C54 TiSi2 (Fddd): theory against experiment

Mean speed of sound: expt.: 5.894 km/s (single crystal, Hill average of Nakamura's measured single-crystal elastic constants) | calculated: DFT-r2SCAN 5.99 km/s
Formation energy: expt.: -160 kJ/mol, or -0.554 eV/atom (formation enthalpy, mass spectrometry); -42.9 kcal/mol, or -0.62 eV/atom (formation enthalpy, 298 K); -170 kJ/mol, or -0.59 eV per atom (formation enthalpy, by high-temperature calorimetry) | calculated: vdW-DF3-opt2 -0.563 eV/atom; MACE-MPA-0 (machine-learned potential) -0.56 eV/atom; DFT (LDA) -0.658 eV/atom; SCAN -0.516 eV/atom; revPBE -0.529 eV/atom; DFT-r2SCAN -0.524 eV/atom; DFT-PBE -0.556 eV/atom; DFT-HSE06 -0.568 eV/atom; BLYP -0.236 eV/atom; PET-OMat (a learned potential that was trained on PBE), at its own relaxed structure and not DFT's -0.552 eV/atom; MS2 -0.445 eV/atom; rev-vdW-DF2 -0.552 eV/atom; PET-MAD-S 1.6 (machine-learned potential) -0.526 eV/atom; DFT-PBEsol -0.669 eV/atom
Entropy at 300 K: expt.: 61.1 J/(mol K) (standard entropy, 298.15 K); 61.086 J/(mol K) (standard entropy, 298 K) | calculated: PET-OMAD-S (machine-learned potential) 63.6 J/(K mol TiSi2); DFT-PBEsol 61.41 J/(K mol TiSi2)
Heat capacity at 300 K: expt.: 65.5 J/(mol K) (heat capacity, 298.15 K); 65.49 J/(mol K) (heat capacity, 298 K) | calculated: DFT-PBEsol 65.52 J/(K mol TiSi2); DFT-r2SCAN 65.7 J/(K mol TiSi2); PET-OMAD-S (machine-learned potential) 65.7 J/(K mol TiSi2)
Melting point: expt.: 1520 °C, or 1793 K; 1460 °C, or 1733 K | calculated: DFT-r2SCAN 1746 K
Young's modulus: expt.: 255.6 GPa (orthorhombic); 260 GPa; 278.1 GPa (single crystal, Hill average of Nakamura's measured elastic constants); 272 GPa (293 K) | calculated: DFT-PBEsol 286.1 GPa; r2SCAN+rVV10 292 GPa; AM05 293 GPa; PET-OMAD-S (machine-learned potential) 245.2 GPa; PBE+D3 296 GPa; SCAN 283 GPa; DFT-r2SCAN 288 GPa; DFT (LDA) 296 GPa; DFT-PBE 266 GPa; optB86b-vdW 269 GPa; B3LYP 250 GPa; rev-vdW-DF2 268 GPa; revPBE 258 GPa; BEEF-vdW 274 GPa
Shear modulus: expt.: 116.9 GPa (single crystal, Hill average of Nakamura's measured elastic constants); 115 GPa | calculated: PET-OMAD-S (machine-learned potential) 101.8 GPa; optB88-vdW 106 GPa; revPBE 109 GPa; r2SCAN+D3 128 GPa; DFT (LDA) 124 GPa; LAK 124 GPa; RPBE 108 GPa; BEEF-vdW 115 GPa; DFT-PBE 112 GPa; SCAN 119 GPa; DFT-r2SCAN 122 GPa; vdW-DF3-opt2 114 GPa; rev-vdW-DF2 113 GPa; DFT-PBEsol 120.4 GPa
Lattice thermal conductivity at 300 K: expt.: 46 W/(m K) (thermal conductivity, 298 K) | calculated: DFT-r2SCAN 31 W/(m K)
Resistivity at 300 K: expt.: 17 μΩ cm (silicide on bulk Si); 15 μΩ cm (C54); 18 μΩ cm (C54); 16.9 μΩ cm (293 K) | calculated: DFT-PBEsol 10.81 μΩ cm; DFT-r2SCAN 11.16 μΩ cm; phonons alone in r2SCAN, at 300 K 11.13 μΩ cm
Longitudinal speed of sound: expt.: 8.629 km/s (single crystal, Hill average of Nakamura's measured single-crystal elastic constants); 8.63 km/s (at room temperature, from the elastic constants, on a single crystal) | calculated: DFT-PBEsol 8.668 km/s; PET-OMat-S (machine-learned potential) 8.198 km/s; DFT-r2SCAN 8.69 km/s; PET-OMAD-S (machine-learned potential) 8.099 km/s